Computed values

With r2SCAN+rVV10, we obtain for the LiSn2Te3(0001) surface (space group P-3m1) a workfunction of 3.84 eV.
With r2SCAN+rVV10, we obtain for C7H14ClNS2Sn (space group P-1) a 5p orbital population per Sn atom (occupied states) of 1.5, a VBM-referenced center of mass of the occupied Sn 5p partial DOS of -2.79 eV, a 2p orbital population per C atom (occupied states) of 3.0, a VBM-referenced center of mass of the occupied C 2p partial DOS of -4.43 eV, a 3p orbital population per S atom (occupied states) of 4.3 and a VBM-referenced center of mass of the occupied S 3p partial DOS of -1.76 eV.
With r2SCAN+rVV10, we obtain for Br6GaK2Tl3 (space group C2/m) an average volume per atom of 34.6 Å³/atom.
Calculations on NiO6Pt2Zn (space group Cmmm) with r2SCAN+U yield a minimum Ni–O interatomic distance of 1.84 angstrom, a minimum Pt–O interatomic distance of 2.01 angstrom and a minimum Zn–O interatomic distance of 2.11 angstrom.
Calculations on Bi on Ge(111) with r²SCAN yield a γ_int of 0.362 J/m^2.
With GGA-PBEsol, we obtain for ordered In0.5Al0.5As (space group P3m1) a computed Eg of 0.43 eV.
Calculations on CoNa2S2 (space group Ibam) (temp. 300 K) with r²SCAN yield an a-axis phonon thermal conductivity κph of 2.0 W/mK, a κL,b of 1.4 W/mK and a κL along c of 1.8 W/mK.
Calculations on Ba2GaPt6Sn (space group C2/m) with r²SCAN yield a reflectivity at 450 nm of 55 %, a reflectivity at 550 nm of 52 %, a reflectivity at 633 nm of 52 % and a reflectivity at 650 nm of 52 %.
With r2SCAN+rVV10, we obtain for C24H30CdN4O10S2 (space group C2) a B/G ratio of 2.44, a longitudinal acoustic velocity of 4.10 km/s, a transverse elastic wave velocity vt of 2.11 km/s, a mean sound speed of 2.36 km/s, a Debye characteristic temperature of 334 K and a κ_min of 1.0 W/mK.
Calculations on Mn3Zn7 (space group C2/m) with r²SCAN yield an average volume per atom of 14.0 Å³/atom.
With r²SCAN, we obtain for As4GeSi2 (space group I-42m) (temp. 300 K) a median phonon MFP for thermal transport of 90 nm, a v_median of heat-carrying phonons of 2.3 km/s and a median relaxation time τ of the heat carriers of 38 ps.
Calculations on Nb4Co6SiGe (space group P-3m1) (1 + 1 superlattice) with r²SCAN yield a DOS within ~0.4 eV of EF of 1.063 states/eV per atom.
With r²SCAN, we obtain for FeLa4Zn (space group C2/c) a modulus of rigidity of 12.7 GPa, a Young's modulus of 33.3 GPa, a ν of 0.32, a density of 6.28 g/cm³, a bulk modulus of 29.5 GPa and a universal anisotropy index (5G_V/GR + KV/KR − 6) of 0.74.
With r²SCAN, we obtain for Ca4GaSn3 (space group Pmm2) a plasma energy ħω_p of 2.37 eV, an rms Fermi velocity ⟨v_F²⟩^(1/2) of 5.14 ×10⁵ m/s, a ρ·λ of 48.0 ×10⁻¹⁶ Ω m², a minimum plasma energy ħω_p of 0.98 eV, a maximum Drude plasma frequency of 3.47 eV and a product of resistivity and electron mean free path along the most favourable axis of 24.3 ×10⁻¹⁶ Ω m².
With HSE, we obtain for AsCuNaO4 (space group P2_1/c) a computed smallest direct band-gap energy Eg,dir of 3.84 eV.
With r²SCAN, we obtain for F5IrSr (space group C2/c) a computed smallest direct band-gap energy Eg,dir of 1.33 eV and a computed band gap with SOC of 1.20 eV.
With r²SCAN, we obtain for Pb3MoO6 (space group C2/m) (-1% biaxial strain in the (001) plane) an average volume per atom of 15.4 Å³/atom.
Calculations on rutile SnO2 (space group P42/mnm) with RPBE, Reuss's bound, as under hydrostatic pressure yield a K0 of 152 GPa. Experimentally, SnO2 (P42/mnm) has a bulk modulus of 203 GPa (polycrystal, ultrasonic).
Calculations on GeO6SrTe (space group P312) with HSE yield an a-axis lattice thermal conductivity at 300 K (BTE, HSE06) of 12.45 W/mK, a κ_lat along the b axis at 300 K from the phonon Boltzmann equation in HSE06 of 12.45 W/mK, a phonon thermal conductivity along c at 300 K from Boltzmann transport calculations with the HSE06 hybrid functional of 5.47 W/mK, a κ-weighted median phonon MFP (HSE06, BTE, 300 K) of 36.6 nm, an average lattice thermal conductivity without isotope scattering at 300 K from the Boltzmann transport equation using HSE06 of 10.31 W/mK and a relative contribution of four-phonon processes to the scattering of heat-carrying modes at 300 K, from the Boltzmann transport equation with HSE06 of 5.2 %.
Calculations on MgRu2Sb (space group Fm-3m) with r²SCAN yield a position of the reflectivity dip of 420 nm and a reflectance at the dip minimum of 41 %.
With HSE, we obtain for Ge on Zr's site next to a vacancy of O in monoclinic ZrO2 (space group P21/c) a metastable (2+/+) CTL above the VBM of 3.52 eV, a metastable (2+/+) CTL below the CBM of 1.69 eV, a metastable (+/0) CTL above the VBM of 2.59 eV and a metastable donor ionization energy (+/0) of 2.62 eV.
With r2SCAN+U, we obtain for cubic CsMnF3 (space group Pm-3m) a modulus of rigidity of 33.6 GPa, a Young's modulus of 86.6 GPa, a ν of 0.29, a density of 5.00 g/cm³, a bulk modulus of 68.1 GPa and a universal anisotropy index (5G_V/GR + KV/KR − 6) of 0.01.
With r2SCAN+rVV10, we obtain for As2Ca4GaLiTe3 (space group P2_1/c) an average volume per atom of 26.9 Å³/atom.
With r2SCAN+rVV10, we obtain for K4Pu3ZrSe8 (space group R-3m) a magnitude of the spin contribution to the plutonium magnetic moment in the presence of SOC of 4.75 μB, a magnitude of the spin contribution to the zirconium magnetic moment in the presence of SOC of 0.28 μB and a total spin magnetic moment with spin-orbit coupling of 15.55 μB per formula unit.